NaLiTe in No. 189
functional: DFT-PBE
volume: 25 Å³/atom
observed: NaLiTe (Pnma): volume = 25.07 Å³/atom (diffraction)